Computed values

Formula  Symmetry  Case  Functional  Remark  Result  measured
TiTaCu2  No. 123  -  DFT (LDA)  -  density of states N(E) averaged over approximately EF ± 0.2 eV 1.140 states/eV per atom; avg. Fermi velocity vF 2.086 10⁵ m/s; largest on-site spin moment 0.000 Bohr magnetons  -
Al2Sn  No. 225  -  DFT (r2SCAN)  doubtful  density of states N(E) averaged over approximately EF ± 0.2 eV 0.247 states/eV per atom  -
Ca3GeN  No. 221  -  PW91  -  density of states N(E) averaged over approximately EF ± 0.2 eV 0.753 states/eV per atom; Hill-averaged shear modulus GH 39.52 GPa; Young's modulus E in the Hill approximation 96.40 GPa; elastic stiffness constant C11 102.9 GPa; elastic stiffness constant C12 34.52 GPa; elastic stiffness constant C44 43.55 GPa  -
InPd  No. 187  on the lattice of LiPd  DFT-PBEsol  -  density of states N(E) averaged over approximately EF ± 0.2 eV 0.238 states/eV per atom; avg. Fermi velocity vF 10.27 10⁵ m/s; direction-averaged ωp 7.470 eV; in-plane Drude plasma frequency 6.374 eV; c-axis Drude plasma frequency 9.281 eV; orientationally averaged ρλ figure of merit 10.36 10⁻¹⁶ Ω m²  -
B2 RuAl  Pm-3m  -  DFT-PBE  -  density of states N(E) averaged over approximately EF ± 0.2 eV 0.812 states/eV per atom; avg. Fermi velocity vF 5.455 10⁵ m/s; direction-averaged ωp 7.677 eV; orientationally averaged ρλ figure of merit 5.650 10⁻¹⁶ Ω m²  -
SrAlSi  No. 187  -  DFT (r2SCAN)  -  density of states N(E) averaged over approximately EF ± 0.2 eV 0.386 states/eV per atom; avg. Fermi velocity vF 6.010 10⁵ m/s; direction-averaged ωp 3.997 eV; in-plane Drude plasma frequency 4.322 eV; c-axis Drude plasma frequency 3.248 eV; orientationally averaged ρλ figure of merit 19.77 10⁻¹⁶ Ω m²  -
CdI2-type palladium ditelluride  -  -2.4% biaxial strain in the (0001) plane  DFT-PBE  -  density of states N(E) averaged over approximately EF ± 0.2 eV 0.522 states/eV per atom; avg. Fermi velocity vF 6.340 10⁵ m/s; strain energy 10.39 meV per atom; direction-averaged in-plane stress σip (positive for tension) -2.719 GPa  -
dibarium nitride  No. 166  +2.4% biaxial strain in the (0001) plane  revPBE  -  density of states N(E) averaged over approximately EF ± 0.2 eV 0.548 states/eV per atom; avg. Fermi velocity vF 3.006 10⁵ m/s  -
Heusler LiPd2Ge  Fm-3m  -  WC  -  density of states N(E) averaged over approximately EF ± 0.2 eV 0.452 states/eV per atom; avg. Fermi velocity vF 7.096 10⁵ m/s  -
fluorite-type lanthanum dihydride  No. 225  at 5 GPa  DFT (r2SCAN)  -  density of states N(E) averaged over approximately EF ± 0.2 eV 0.288 states/eV per atom; avg. Fermi velocity vF 5.554 10⁵ m/s; direction-averaged ωp 4.156 eV; orientationally averaged ρλ figure of merit 16.53 10⁻¹⁶ Ω m²  LaH2 (Fm-3m): plasma energy = 3.88 eV (film, ellipsometry)
TlSe-type thallium indium ditelluride  -  on the lattice of TlInSe2  DFT-PBEsol  -  density of states N(E) averaged over approximately EF ± 0.2 eV 0.060 states/eV per atom  -
cubic ReO3  Pm-3m  -  rev-vdW-DF2  doubtful  density of states N(E) averaged over approximately EF ± 0.2 eV 0.231 states/eV per atom  -
face-centered cubic iridium  -  -  DFT-PBE  -  density of states N(E) averaged over approximately EF ± 0.2 eV 0.936 states/eV per atom; avg. Fermi velocity vF 7.745 10⁵ m/s  -
Ni2Si  I4/mmm  -  DFT-PBEsol  -  density of states N(E) averaged over approximately EF ± 0.2 eV 0.413 states/eV per atom; avg. Fermi velocity vF 6.417 10⁵ m/s; direction-averaged ωp 6.661 eV; in-plane Drude plasma frequency 5.668 eV; c-axis Drude plasma frequency 8.298 eV; orientationally averaged ρλ figure of merit 8.781 10⁻¹⁶ Ω m²  Ni2Si (Pnma): plasma energy = 2.4 eV (optical)
MnCu3  No. 221  -  DFT (LDA)  not the ground state  density of states N(E) averaged over approximately EF ± 0.2 eV 0.820 states/eV per atom; spin polarization near EF -75.95 %; largest on-site spin moment 3.349 Bohr magnetons  -
B2 VRu  Pm-3m  -  DFT (r2SCAN)  -  density of states N(E) averaged over approximately EF ± 0.2 eV 1.488 states/eV per atom; avg. Fermi velocity vF 3.235 10⁵ m/s; direction-averaged ωp 6.081 eV; orientationally averaged ρλ figure of merit 5.105 10⁻¹⁶ Ω m²  -
CaTl3  No. 221  -  r2SCAN+SOC  -  density of states N(E) averaged over approximately EF ± 0.2 eV 0.472 states/eV per atom; avg. Fermi velocity vF 8.222 10⁵ m/s  -
NbSiC2  No. 115  -  DFT (r2SCAN)  -  density of states N(E) averaged over approximately EF ± 0.2 eV 0.648 states/eV per atom; avg. Fermi velocity vF 3.533 10⁵ m/s; direction-averaged ωp 4.694 eV; in-plane Drude plasma frequency 5.043 eV; c-axis Drude plasma frequency 3.903 eV; orientationally averaged ρλ figure of merit 9.694 10⁻¹⁶ Ω m²  -
MoNbAlC  No. 187  -  DFT (LDA)  -  density of states N(E) averaged over approximately EF ± 0.2 eV 0.413 states/eV per atom  -
HfZr3N4  I4/mmm  -  DFT (r2SCAN)  -  density of states N(E) averaged over approximately EF ± 0.2 eV 0.305 states/eV per atom; Hill-averaged shear modulus GH 161.0 GPa; Young's modulus E in the Hill approximation 402.4 GPa; elastic stiffness constant C11 570.8 GPa; elastic stiffness constant C12 117.6 GPa; elastic stiffness constant C13 117.8 GPa  -
δ′-NbN  P63/mmc  -  WC  -  density of states N(E) averaged over approximately EF ± 0.2 eV 0.201 states/eV per atom; avg. Fermi velocity vF 4.722 10⁵ m/s  -
HfVB2  No. 123  -  DFT-PBE  -  density of states N(E) averaged over approximately EF ± 0.2 eV 0.398 states/eV per atom; avg. Fermi velocity vF 5.929 10⁵ m/s  -
NiMo  No. 221  -  DFT-PBE  -  density of states N(E) averaged over approximately EF ± 0.2 eV 1.584 states/eV per atom; direction-averaged ωp 6.541 eV; orientationally averaged ρλ figure of merit 4.754 10⁻¹⁶ Ω m²  -
nickel diarsenide  -  slab model of the (111) surface, about 10 Å thick  DFT (LDA)  -  density of states N(E) averaged over approximately EF ± 0.2 eV 0.390 states/eV per atom  -